- MgLuNO (space group P4/mmm): GGA-PBEsol incompressibility 167 GPa
- barium strontium fluoride Ba2SrF6 (space group Immm), electrons as charge carriers: r2SCAN + SOC maximum PF/τ at 300 K with a Seebeck coefficient of at least 100 μV/K in magnitude 3.0 ×10¹⁰ W/(m K² s), maximum PF/τ at 600 K with a Seebeck coefficient of at least 100 μV/K in magnitude 8.3 ×10¹⁰ W/(m K² s), maximum PF/τ at 900 K with a Seebeck coefficient of at least 100 μV/K in magnitude 18 ×10¹⁰ W/(m K² s)
- Ga5P3As2 (space group C2): DD-RSH-CAM theoretical band gap Eg 2.1 eV; vs lab value: GaAs0.4P0.6 (alloy, F-43m): band gap 2.1 eV (300 K)
- LaY4Te5 (space group Immm): r2SCAN+rVV10 ħω_p (intraband, unscreened) 5.25 eV, smallest principal value of unscreened ħω_p 5.07 eV, lowest volume plasmon energy Ep 15.69 eV, localised surface plasmon Q factor (−ε1/ε2) for 633 nm light 0.56, percentage of solar radiation absorbed by an opaque slab 44 %, daylight transmission at 10 nm thickness 75 %
- barium magnesium manganese hydride BaMg2MnH8 (space group P4_2/mmc): r²SCAN energy separation to the next valence band of the same spin 0.06 eV
- Al3O3N (space group R-3m), Al vacancy, site 3a at 0 0 0: r2SCAN with HSE06 band edges (remark: further charges may be stable) zero-phonon line (ZPL) for electron capture at q = -2 3.49 eV, E_rel (e⁻ capture at q = -2) 1.31 eV, average vibrational quantum for electron capture by a centre of charge -2 79 meV, lower bound to the Huang-Rhys S factor for electron capture at a centre in charge state -2 16.7, classical electron capture barrier ΔEb (initial charge -2) 0.90 eV, photoluminescence peak energy for radiative recombination of a conduction-band electron with the defect in charge state -2 2.18 eV
- CoCuSn2 intermetallic (space group P-3m1): GGA-PBEsol frequency of the lowest Γ-point optical mode (negative values denote imaginary frequencies) 136.1 1/cm, basal-plane ρe-ph at 300 K 8.828 μΩ-cm, ρph(300 K) along c 24.61 μΩ-cm, λep 0.336, electron mean free path at 300 K 8.689 nm
- indium aluminum antimonide InAl4Sb5 (space group Imm2), Sb-on-Al antisite defect (SbAl), crystallographic site 4d, (x, y, z) = (0, 0.2, 0.0): r2SCAN+rVV10 with HSE06 band edges (remark: further charges may be stable) number of unpaired electrons in the +2 charge state 0.00, number of unpaired electrons in the +1 charge state 1, number of unpaired electrons in the 0 charge state 0.00
- corundum-type vanadium(III) oxide (space group R-3c), uniaxial strain ε = +0.8% along [0001]: GGA-PBEsol (remark: doubtful) strain energy 0.510 meV per atom, σ (uniaxial, tension positive) 2.207 GPa
- cobalt iron fluoride CoFeF4 (space group P2_1/c), T = 300 K: r2SCAN+U lattice thermal conductivity along the a axis 8.6 W m⁻¹ K⁻¹, lattice contribution to the b-axis thermal conductivity 7.5 W m⁻¹ K⁻¹, c-axis lattice thermal conductivity 8.7 W m⁻¹ K⁻¹
- Heusler InAu2Y (space group Fm-3m): r²SCAN incompressibility 102 GPa
- Sc3Cu4Ga7 intermetallic (space group C2/m): r²SCAN formation energy -0.5 eV atom⁻¹
- Mg5In6 intermetallic (space group P-1): r²SCAN 45 component of the elastic stiffness tensor in Voigt notation 0.1 GPa, 46 component of the elastic stiffness tensor in Voigt notation -4.9 GPa, 56 component of the elastic stiffness tensor in Voigt notation -0.8 GPa
- YMgZn2Ga2 intermetallic (space group P-3m1): r²SCAN Fermi-level DOS projected onto Y 4d orbitals (per eV per Y atom) 0.63, Fermi-level DOS projected onto Zn 3d orbitals (per eV per Zn atom) 0.011, Fermi-level DOS projected onto Ga 4s orbitals (per eV per Ga atom) 0.013, Fermi-level DOS projected onto Ga 4p orbitals (per eV per Ga atom) 0.35
- lanthanum palladium arsenide LaPdAs (space group I4_1md): MS-PBEl DOS near EF (about ±0.2 eV) 0.436 states/eV per atom
- Ba3Ti3O8 (space group C2/m): HSE theoretical band gap Eg 0.7 eV